GFN1-xTB (tight binding) predicts that zinc blende gallium phosphide [F-43m] ((001) plane strained biaxially by -2.4%) has a mean atomic volume of 22.0 Å^3/atom. When unstrained GaP (F-43m) is measured, the volume is 20.24 Å³/atom (diffraction).
r2SCAN+rVV10 predicts that OsTeSe [Pmn21] has a mean atomic volume of 20.7 Å^3/atom.
DFT (r2SCAN) gives the Lu-Co-In compound Lu3Co9In2 [Cmmm] a mean atomic volume of 15.7 Å^3/atom.
MACE-MPA-0 (machine-learned potential) predicts that cristobalite-type boron arsenate has a mean atomic volume of 12.3 Å^3/atom. In the lab, it shows a volume of 11.26 Å³/atom (diffraction).
DFT (PBEsol) gives the Mg-Ni-Cu-Sn compound Mg9NiCu8Sn9 [P31m] a mean atomic volume of 19.3 Å^3/atom.
DFT (r2SCAN) predicts that the holmium palladium germanide HoPd2Ge [Pnma] has a mean atomic volume of 18.0 Å^3/atom.
DFT (PBE) predicts that wurtzite zinc sulfide (under 5 GPa pressure) has a mean atomic volume of 18.9 Å^3/atom. In the lab, ZnS (P63mc) at ambient pressure shows a volume of 19.81 Å³/atom (diffraction).
DFT (r2SCAN) gives H3 Lu1 N1 Th1 [P3m1] a mean atomic volume of 11.1 Å^3/atom.
DFT (r2SCAN) gives the Th-Ag-Hg compound ThAgHg [P63/mmc] a mean atomic volume of 23.8 Å^3/atom.
DFT (r2SCAN) predicts that the yttrium scandium aluminum nitride YScAlN3 [P3m1] ((0001) plane strained biaxially by -2%) has a mean atomic volume of 11.0 Å^3/atom.
DFT (r2SCAN) gives NaMgPtH6 [F-43m] a mean atomic volume of 8.8 Å^3/atom.
DFT (r2SCAN) predicts that trititanium aluminide (Ti3Al) [P63/mmc] has a mean atomic volume of 16.6 Å^3/atom. Experiment gives it a volume of 16.72 Å³/atom (300 K, diffraction).
PET-OMAD-S (machine-learned potential) predicts that In2AlP3 [P-3m1] has a mean atomic volume of 18.8 Å^3/atom.
DFT (PBEsol) predicts that NbRh2Al [P4/mmm] has a mean atomic volume of 14.2 Å^3/atom.
r2SCAN+rVV10 gives wolframite-type scandium tantalate a mean atomic volume of 11.6 Å^3/atom.
r2SCAN+rVV10 gives the mercury aluminum sulfide HgAlS2 [C2] a mean atomic volume of 23.6 Å^3/atom.
DFT (r2SCAN) gives calcium cyanamide (CaCN2) [R-3m] a mean atomic volume of 14.6 Å^3/atom. In the lab, CaCN2 (R-3m) shows a volume of 14.54 Å³/atom (diffraction).
DFT (r2SCAN) gives thallium(I) borohydride (TlBH4) [Pnma] a mean atomic volume of 12.9 Å^3/atom.
DFT (LDA) predicts that AlCu [Pmma] has a mean atomic volume of 12.6 Å^3/atom. Measurements on AlCu (C2/m) find a volume of 14.03 Å³/atom (diffraction).
MACE-MPA-0 (machine-learned potential) gives C4 Hf5 N1 [R-3m] a mean atomic volume of 12.4 Å^3/atom.
PET-OMAD-S (machine-learned potential) predicts that C15 ZrMo2 [Fd-3m] (at 2.5 GPa) has a mean atomic volume of 17.5 Å^3/atom. In the lab, ZrMo2 (Fd-3m) at ambient pressure shows a volume of 18.20 Å³/atom (diffraction).
r2SCAN+rVV10 predicts that SnCl2·H2O [P212121] has a mean atomic volume of 17.5 Å^3/atom.
optB88-vdW gives As1 P1 Sr3 [R-3] a mean atomic volume of 35.6 Å^3/atom.
DFT (PBEsol) gives chalcopyrite CuGaSe2 [I-42d] a mean atomic volume of 21.5 Å^3/atom. When it is measured, the volume is 21.76 Å³/atom (293 K, diffraction).